1. InZrCu₂ (space group No. 194): DFT (r2SCAN) D(E_F) 0.35 per eV per atom
2. CsMn2SbBr2 (space group Cm): DFT (r2SCAN) (remark: the magnetic order is undecided) largest site-resolved magnetic moment 4.35 μ_B, saturation magnetization 0.19 T, abs((N_↑ − N_↓)/(N_↑ + N_↓)) at E_F 17 %, ferromagnetic stabilization energy relative to the lowest competing magnetic order -127 meV per magnetic atom
3. (112̄0)-oriented PdMnS₂ surface (space group No. 166), d_slab = 7.8 Å: DFT (r2SCAN) total magnetic moment per atom 0.79 Bohr magnetons per atom
4. WReS3Te (space group P3m1): r²SCAN+D3(BJ) lowest q = 0 optical phonon frequency ν_opt (minus sign if imaginary) 21.53 cm⁻¹
5. WZ InP: optB86b-vdW harmonic average of the effective mass of holes over crystal directions 0.142 m_e [lab value: InP (P63mc): hole mass 0.81 m_e (nanostructure, along c, magneto-photoluminescence up to 29 T)]
6. Ta2VSe6 (space group C2/m): r²SCAN+rVV10 maximum spin moment within an atomic sphere 1.94 μ_B
7. VNbO₅ (space group No. 62), XPS O 1s signal: hybrid DFT (HSE06) core-electron binding energy (CEBE) measured from the VB top 526.51 eV
8. (001)-oriented Sn₂Se₃ surface (space group No. 62), Se-terminated, with Sn beneath, from the bulk band edges: hybrid DFT (HSE06) surface EA 4.68 eV
9. HfInAgTe₃ (space group No. 63): r²SCAN+rVV10 EFG V_zz (Hf) 11.5 ×10²¹ V/m², η_Q(Hf) 0.92, Hf quadrupolar coupling magnitude 935 MHz, highest Hf NQR frequency 182 MHz
10. V₆MgO₁₅ (space group No. 8): hybrid DFT (HSE06) magnitude of the largest V magnetic moment within atomic spheres 0.71 μ_B
11. AlGa₂Zn₆ (space group No. 12): DFT (r2SCAN) plasma frequency ω_p 6.89 eV, rms Fermi velocity ⟨v_F²⟩^(1/2) 10.6 ×10⁵ m/s, resistivity–mean free path product (ρλ) 11.8 ×10⁻¹⁶ Ω m², ω_p,min 6.56 eV, maximum plasma frequency 7.32 eV, resistivity scaling figure of merit ρλ for the best axis 10.7 ×10⁻¹⁶ Ω m²
12. BiSbTe₄ (space group No. 8): r²SCAN+rVV10 total magnetic moment per atom 0.00 Bohr magnetons per atom
13. MgLa2Al7 (space group P-4m2): DFT (r2SCAN) phonon contribution to the basal-plane electrical resistivity at 300 K 43.23 μΩ·cm, ρ_ph(300 K) along c 31.84 μΩ·cm, total EPC strength λ 0.527, electron mean free path λ (300 K) 4.529 nm
14. PtPdLa₂Si₄ (space group No. 38): DFT (r2SCAN) CIELAB lightness 75, CIE a* 2, color parameter b* 4, chroma C* 5
15. Sr8NiIn2 (space group C2/m): DFT (r2SCAN) Sr-4d N(E_F) per eV per Sr atom 0.48, Ni-3d N(E_F) per eV per Ni atom 0.084, In-5s N(E_F) per eV per In atom 0.020, In-5p N(E_F) per eV per In atom 0.84
16. LaGaSe2 (space group Cm): r²SCAN+rVV10 rms displacement of Se along the a axis at 298 K 0.092 Å, b-axis RMS displacement of Se at 298 K 0.091 Å, Se c-axis RMS displacement at 298 K 0.086 Å